Ca3N2 (#12) | DFT-r2SCAN | ε_elec from r2SCAN: 5.62
Ba4Ga2TiTeO12 (#12) | DFT-r2SCAN | ε_elec from r2SCAN: 4.67
NaSbO3 (Fd-3m) | DFT-r2SCAN | ε_elec from r2SCAN: 3.19
BiInHf2O8 (P2) | DFT-r2SCAN | ε_elec from r2SCAN: 4.89
MgZn2O3 (#36) | DFT-r2SCAN | ε_elec from r2SCAN: 3.63
Al2GeS (I-42d) | DFT-r2SCAN | ε_elec from r2SCAN: 8.91
inverse spinel Mg2SnO4 (#74) | DFT-r2SCAN | ε_elec from r2SCAN: 3.24
CuP2 (#14) | DFT-r2SCAN | ε_elec from r2SCAN: 14.50 [experiment: CuP2 (monoclinic, P21/c): electronic permittivity = 10.5 (film, 300 K, spectroscopic ellipsometry)]
Sr6ScGa(BO3)6 (#148) | DFT-r2SCAN | ε_elec from r2SCAN: 3.12
MgCo2O4 (Fd-3m) | DFT-r2SCAN | ε_elec from r2SCAN: 5.94